- Y4P3Se (space group #139): DFT-r2SCAN modulus of rigidity 63.7 GPa, Young's modulus of elasticity 155 GPa, Poisson ratio (ν) 0.21, ρ 4.74 g/cc, incompressibility K 90.3 GPa, universal anisotropy index A^U 0.49
- Ac2Si2S7 (space group #14): DFT-r2SCAN modulus of rigidity 18 GPa, Young's modulus of elasticity 47 GPa
- K2ZnSiTe4 (space group #121): r2SCAN+rVV10 modulus of rigidity 14.9 GPa, Young's modulus of elasticity 36.9 GPa, Poisson ratio (ν) 0.24, ρ 4.56 g/cc, incompressibility K 23.2 GPa, universal anisotropy index A^U 0.35
- MgZn15Si8O40 (space group #1): DFT-r2SCAN modulus of rigidity 32 GPa, Young's modulus of elasticity 86 GPa
- CrNiAs (space group #189): DFT-r2SCAN modulus of rigidity 67.7 GPa, Young's modulus of elasticity 175 GPa, Poisson ratio (ν) 0.29, ρ 7.62 g/cc, incompressibility K 138 GPa, universal anisotropy index A^U 0.05
- CsPd4Ge2Si (space group P4/mmm): DFT-r2SCAN modulus of rigidity 25 GPa, Young's modulus of elasticity 65 GPa
- fluorite-type lutetium dihydride (space group #225): DFT-r2SCAN modulus of rigidity 67.4 GPa, Young's modulus of elasticity 164 GPa, Poisson ratio (ν) 0.22, ρ 9.45 g/cc, incompressibility K 97.4 GPa, universal anisotropy index A^U 0.47 [lab value: density 9.22 g/cm³ (fluorite)]
- BaLa2SnTe2 (space group #59): DFT-r2SCAN modulus of rigidity 25 GPa, Young's modulus of elasticity 62 GPa
- BaPt2S4 (space group P21/m): DFT-r2SCAN modulus of rigidity 23.3 GPa, Young's modulus of elasticity 61.3 GPa, Poisson ratio (ν) 0.32, ρ 6.87 g/cc, incompressibility K 53.2 GPa, universal anisotropy index A^U 0.86
- MnNi3Zn4 (space group Immm): DFT-r2SCAN modulus of rigidity 53.8 GPa, Young's modulus of elasticity 144 GPa, Poisson ratio (ν) 0.34, ρ 8.35 g/cc, incompressibility K 145 GPa, universal anisotropy index A^U 4.0
- KMnPO4 (space group P-1): r2SCAN+U modulus of rigidity 17.3 GPa, Young's modulus of elasticity 44.3 GPa, Poisson ratio (ν) 0.28, ρ 2.99 g/cc, incompressibility K 30.7 GPa, universal anisotropy index A^U 0.86 [lab value: KMnPO4 (phase not stated): density 3.2 g/cm³ (single crystal, 293 K)]
- CaAl2Si2 (space group #164): DFT-r2SCAN modulus of rigidity 47 GPa, Young's modulus of elasticity 114 GPa
- Ag2PdF4 (space group I4/mmm): DFT-r2SCAN modulus of rigidity 7.0 GPa, Young's modulus of elasticity 19.9 GPa, Poisson ratio (ν) 0.43, ρ 6.30 g/cc, incompressibility K 48.3 GPa, universal anisotropy index A^U 2.8
- KSrHgBi (space group #216): r2SCAN+rVV10 modulus of rigidity 18.8 GPa, Young's modulus of elasticity 45.9 GPa, Poisson ratio (ν) 0.22, ρ 6.65 g/cc, incompressibility K 27.1 GPa, universal anisotropy index A^U 0.02
- P2Te2O9 (space group #9): r2SCAN+rVV10 modulus of rigidity 44 GPa, Young's modulus of elasticity 107 GPa
- ZnTe (space group P63mc): r2SCAN+rVV10 modulus of rigidity 25.0 GPa, Young's modulus of elasticity 64.8 GPa, Poisson ratio (ν) 0.29, ρ 5.70 g/cc, incompressibility K 52.2 GPa, universal anisotropy index A^U 0.15 [lab value: ZnTe (F-43m): shear modulus 23.4 GPa, Young's modulus 61.1 GPa, Poisson's ratio 0.3 (isotropic average of measured elastic constants), density 5.6 g/cm³; ZnTe (zincblende, F-43m): bulk modulus 51 GPa]